* B2 LuZn in Pm-3m, no. 221: r2SCAN V/N 20.7 Å^3/atom; vs measured: volume 21.27 Å³/atom (diffraction)
* Sc3HfC2Se2 in P3m1: r2SCAN volume-normalised absorption cross-section of a small spherical particle in water over 400–700 nm 12 μm²/μm³, volume-normalised absorption cross-section of a small spherical particle in water over 700–1350 nm 5.0 μm²/μm³
* Zr2Pt2AlBi in I-42d, (110) surface, 4.5 Å film: HISS+SOC surface electron affinity (EA) 3.84 eV
* SrY2O4 in Pnma, N on O's site, site 4c at 0.29 0.25 0.82, in the growth that favours it most: r2SCAN with HSE06 band edges (remark: further charges may be stable) defect formation energy ΔHD,q (q = +3, EF = EV) -1.53 eV, defect formation energy ΔHD,q (q = +2, EF = EV) -0.47 eV, defect formation energy ΔHD,q (q = 0, EF = EV) 1.92 eV, defect formation energy ΔHD,q (q = -1, EF = EV) 4.07 eV
* Hg2WO4 (mercurous tungstate) in C2/c, no. 15: r2SCAN+rVV10 mass per unit volume 9.67 g/cm³, energy relative to competing phases -24 meV atom⁻¹, E_coh 4.55 eV atom⁻¹
* A15 Nb3Ga in Pm-3n, no. 223, neutral V_Ga center, under gallium-rich conditions: r2SCAN (remark: ends as Nb on Ga's site beside a vacancy of Nb) unrelaxed defect formation energy 3.97 eV, change in net magnetisation 0.0 μB
* titanium tantalum tungsten carbide Ti3TaWC5 in R3m, no. 160: r2SCAN average DOS within approximately ±0.4 eV of the Fermi level 0.283 states/eV per atom
* KCa2PuO6 in R3: r2SCAN+U onset of opposite-spin states below the top of the valence band 0.04 eV, width of the fully spin-polarized energy window above the CBM 0.23 eV
* barium strontium lead oxide BaSrPb4O6 in Amm2, no. 38: HSE06 me* 0.38 m_0
* intermetallic PtZn2 in Cmcm, no. 63: r2SCAN V/N 14.1 Å^3/atom
* intermetallic Ba5NiBi3 in P63/mcm, no. 193, (0001)-oriented surface: r2SCAN E_vac − E_VBM 2.70 eV
* Mg2PdO4 in Cmmm: r2SCAN rms displacement of Mg along the a axis at 298 K 0.077 Å, rms displacement of Mg along the b axis at 298 K 0.078 Å, root-mean-square displacement of magnesium along the c axis at 298 K 0.068 Å, rms displacement of Pd along the a axis at 298 K 0.061 Å, rms displacement of Pd along the b axis at 298 K 0.051 Å, root-mean-square displacement of palladium along the c axis at 298 K 0.047 Å